Crystal  Symmetry  Case  Theory  Remark  Result  experiment
SrMg2Ag  #63  -  DFT-r2SCAN  -  principal EFG component Vzz at the Sr site 3.08 ×10²¹ V/m²; (Vxx − Vyy)/Vzz at the Sr site 0.36; Sr NQCC (absolute value) 22.7 MHz; frequency of the uppermost Sr NQR line 3.75 MHz; principal EFG component Vzz at the Mg site -0.73 ×10²¹ V/m²; (Vxx − Vyy)/Vzz at the Mg site 0.91  -
VMnAs  P4/nmm  -  DFT-r2SCAN  -  DOS(EF) 0.40 per eV per atom  -
BaBiSb  Cmcm  -  r2SCAN+rVV10  -  5s-projected electron count per Sb site in the occupied bands 1.8; centroid of the occupied Sb 5s PDOS (EF = 0) -9.36 eV; 5p-projected electron count per Sb site in the occupied bands 3.9; centroid of the occupied Sb 5p PDOS (EF = 0) -2.69 eV  -
PN4H8At  #125  -  r2SCAN+rVV10  -  effective hole mass parallel to the ab plane 7.6 m0; effective hole mass along the crystallographic c axis 0.53 m0  -
SrZn3S4  #123  -  DFT-r2SCAN  -  cell volume per atom 20 A^3/atom  -
chalcopyrite AgInTe2  -  temperature: 300  self-consistent phonons (a learned potential corrected by r2SCAN+rVV10, on DFT's structure as the potential relaxed it when warm)  -  lowest static mode wavenumber in the superlattice at 300 K from SCPH using an r2SCAN-corrected machine-learned force field 19 cm⁻¹; static-limit frequency of the lowest-lying mode that doubles the unit cell, from SCPH at 300 K with a machine-learned potential corrected to the r2SCAN level 22 cm⁻¹; static SCPH frequency of the lowest zone-center optical mode at 300 K using an r2SCAN-corrected MLIP 24 cm⁻¹; static frequency of the lowest zone-center optical phonon, if polar, at 300 K (SCPH, r2SCAN-corrected potential) 24 cm⁻¹; degree of anharmonicity at 300 K with zero-point vibrations included (SCPH, ML potential corrected to r2SCAN) 0.30; SCPH atomic volume at 300 K using an r2SCAN-corrected potential 33.65 A^3/atom  volume 33.02 Å³/atom (diffraction)
C32H22F10N2O6  #2  F-site S, 2i position, fractional coordinates 0.26, 0.74, 0.56  r2SCAN+rVV10 with HSE06 band edges  -  zero-phonon transition energy for hole capture by the q = -1 defect 2.18 eV; reorganisation energy λ for hole capture by a centre of charge -1 0.23 eV; mean phonon energy Eph for capture of a hole by the -1 charge state 105 meV; classical energy barrier for hole capture by multiphonon emission at charge -1 4.19 eV; Eem (radiative h⁺ capture, initial charge -1) 1.95 eV; spectral width of the emission at T = 300 K (h⁺ capture, initial q = -1) 0.37 eV  -
K2Pt3Te4  Fmmm  -  SCAN  doubtful: it includes the strain energy of another functional's geometry  enthalpy of formation -0.7 eV atom⁻¹  -
Ac2CuO4  #139  -  r2SCAN+U  -  theoretical bandgap energy 1.6 eV  -
Rb3Ca(PO4)2  #12  -  DFT-r2SCAN  -  electron effective mass at 11° from [101] 0.52 m0; me* along b 5.4 m0; electron effective mass at 5° from [10−1] 6.1 m0  -
scheelite CeNbO4  -  -  r2SCAN+U  -  Nv at 300 K 6.3e+20 cm^-3; energy offset ΔE to the next same-spin valence band 0.00 eV; energy distance to the opposite-spin VBM 2.96 eV  -
Zn4SiO6  #143  temperature: 300, bands: hse06, carriers: electrons, doping: 19  phonons at Γ and the response to a field (r2SCAN)  -  static dielectric constant εs (AMSET input) 8.1; polar phonon effective energy ħω_eff 50 meV  -
chalcopyrite Ga2AsP  -  P-on-Ga antisite, at the defect's most favorable μ limit  r2SCAN with HSE06 band edges  -  ΔHf (EF = E_VBM + Eg/2) 2.14 eV  -
Fe3CrSn2(PO4)6  #146  -  r2SCAN+U  -  B0 110 GPa  -
Zn(0001) on YOF(0001) (rhombohedral oxyfluoride structure)  -  -  r2SCAN+rVV10  this method failed a lab check: a work of adhesion's change between two substrates  W_sep 0.39 J/m^2; Wad (capped at 2γ_metal) 0.39 J/m^2; Young contact angle θY 109 °  -
CuNi2Mn3(PO4)6  #1  -  DFT-HSE06  -  theoretical bandgap energy 0.9 eV  -